{"formula": "tetragonal Si2W", "sg": "I4/mmm, No. 139", "experiment": "shear modulus = 204 GPa, Young's modulus = 468 GPa, Poisson's ratio = 0.15 (single crystal, ultrasonic pulse echo at room temperature), C11 = 442.8 GPa, C12 = 121.7 GPa, C13 = 81 GPa", "xc": "optB86b-vdW", "polycrystalline shear modulus G [GPa]": 191, "Young's modulus of a randomly oriented polycrystal [GPa]": 445, "Poisson's ratio (polycrystalline average)": 0.164, "single-crystal elastic constant C11 [GPa]": 425, "single-crystal elastic constant C12 [GPa]": 118, "single-crystal elastic constant C13 [GPa]": 93.9}
{"formula": "CuLuPbS3", "sg": "Cmcm, No. 63", "xc": "DFT-r2SCAN", "V_zz(Pb) [×10²¹ V/m²]": 8.80, "asymmetry parameter η of the Pb EFG tensor": 0.86, "V_zz(Lu) [×10²¹ V/m²]": 2.58, "asymmetry parameter η of the Lu EFG tensor": 0.60, "magnitude of C_Q(Lu) [MHz]": 218, "highest nuclear quadrupole resonance frequency of lutetium [MHz]": 44.9}
{"formula": "CHf4NSi2", "sg": "P-3m1, No. 164", "xc": "DFT (LDA)", "E_form [eV atom⁻¹]": -1.21}
{"formula": "Ge2HfO8Pb", "sg": "Pmmm, No. 47", "xc": "DFT-r2SCAN", "remark": "doubtful: two programs disagree under PBEsol", "κ_l,avg (300 K) [W m⁻¹ K⁻¹]": 14.12, "mean phonon thermal conductivity κ_ph at 300 K, excluding phonon-isotope scattering [W m⁻¹ K⁻¹]": 14.22}